Simulation summary

When orthorhombic FeLuO3 is calculated with vdW-DF-cx, the calculated direct band gap is 0.49 eV. In the lab, it shows an optical gap of 2.06 eV (orthorhombic perovskite, powder, direct-transition Tauc fit, UV-vis absorbance).
We ran HSE06 on MnO3Ti [Pnma, #62] and found that its calculated direct band gap is 2.87 eV.
When Ba7Nb4O21Ti2 [R-3m, #166] is calculated with HSE06, the calculated direct band gap is 4.03 eV and the calculated band gap including spin-orbit coupling is 4.01 eV.
When AlCdCrS4 [P4122, #91] is calculated with r²SCAN, the calculated direct band gap is 2.27 eV.
When CsErS2 [R-3m] is calculated with HSEsol (remark: 4f levels left out), the calculated direct band gap is 3.54 eV and the calculated band gap including spin-orbit coupling is 2.81 eV.
We ran HSE06 on CdF8O2V2 [P-1, #2] and found that its calculated direct band gap is 5.26 eV and its calculated band gap including spin-orbit coupling is 5.26 eV.
When C8H6Br2CdN4 [Cmcm, #63] is calculated with HSE06, the calculated direct band gap is 2.79 eV and the calculated band gap including spin-orbit coupling is 2.74 eV.
We ran HSE06 on C9H10AgNO3 [P21] and found that its calculated direct band gap is 4.60 eV and its calculated band gap including spin-orbit coupling is 4.38 eV.
We ran r²SCAN on Ho3O7Re [C2221, #20] (remark: 4f levels left out) and found that its calculated direct band gap is 0.61 eV.
We ran HSE06 on Ag6F2O8SSe [F-43m, #216] and found that its calculated direct band gap is 2.28 eV and its calculated band gap including spin-orbit coupling is 1.83 eV.
We ran HSE06 on LiMo2SbO8 [C2/c] and found that its calculated direct band gap is 2.83 eV, its calculated band gap including spin-orbit coupling is 2.78 eV and its calculated Eg^dir (with SOC) is 2.81 eV.
We ran r²SCAN+U on FeO10P2Ti2 [P21/c, #14] and found that its calculated direct band gap is 2.02 eV.
We ran r²SCAN on Ho3O6Sc [R-3, #148] (remark: 4f levels left out) and found that its calculated direct band gap is 5.09 eV.
When Ba3FeSe6U [R-3c, #167] is calculated with r²SCAN+rVV10, the calculated direct band gap is 0.63 eV and the calculated band gap including spin-orbit coupling is 0.54 eV.
When F6Rb3Sb [P21/c, #14] is calculated with HSE06, the calculated direct band gap is 5.40 eV.
We ran HSE06 on GeRhTe [P21/c, #14] and found that its calculated direct band gap is 1.01 eV, its calculated band gap including spin-orbit coupling is 0.66 eV and its calculated Eg^dir (with SOC) is 1.01 eV.
We ran HSE06 on LuMnO3 [Pnma] and found that its calculated direct band gap is 2.85 eV. In experiments on LuMnO3 (P63cm), the smallest direct gap is 1.5 eV (film, direct Tauc plot).
When Ba2GeO2S2 [P21/m, #11] is calculated with GW (G0W0@r²SCAN), the calculated direct band gap is 4.94 eV, the Z_VBM is 0.78, the CBM quasiparticle weight Z is 0.83, the calculated band gap including spin-orbit coupling is 4.89 eV and the calculated Eg^dir (with SOC) is 4.94 eV.
We ran r²SCAN on Ba2C3Fr2O9 [I213, #199] and found that its calculated direct band gap is 4.73 eV, its calculated band gap including spin-orbit coupling is 4.70 eV and its calculated Eg^dir (with SOC) is 4.74 eV.
When Rb4Re6S13 [C2/c, #15] is calculated with HSE06, the calculated direct band gap is 2.28 eV, the calculated band gap including spin-orbit coupling is 2.12 eV and the calculated Eg^dir (with SOC) is 2.21 eV.
We ran HSE06 on CeCsF6Rb2 [P21/c, #14] and found that its calculated direct band gap is 3.58 eV.
When Ag3HgVO4 [P1] is calculated with r²SCAN+U, the calculated direct band gap is 1.82 eV, the calculated band gap including spin-orbit coupling is 1.53 eV and the calculated Eg^dir (with SOC) is 1.75 eV.
When Br4Cl2K2U [C2/m, #12] is calculated with HSE06, the calculated direct band gap is 3.07 eV.
We ran HSE06 on luzonite-type In0.25Ga0.75N and found that its calculated direct band gap is 2.19 eV. In the lab, In0.25Ga0.75N (alloy, P63mc) shows a band gap of 2.55 eV (film, 105 nm, 295 K, optical transmission).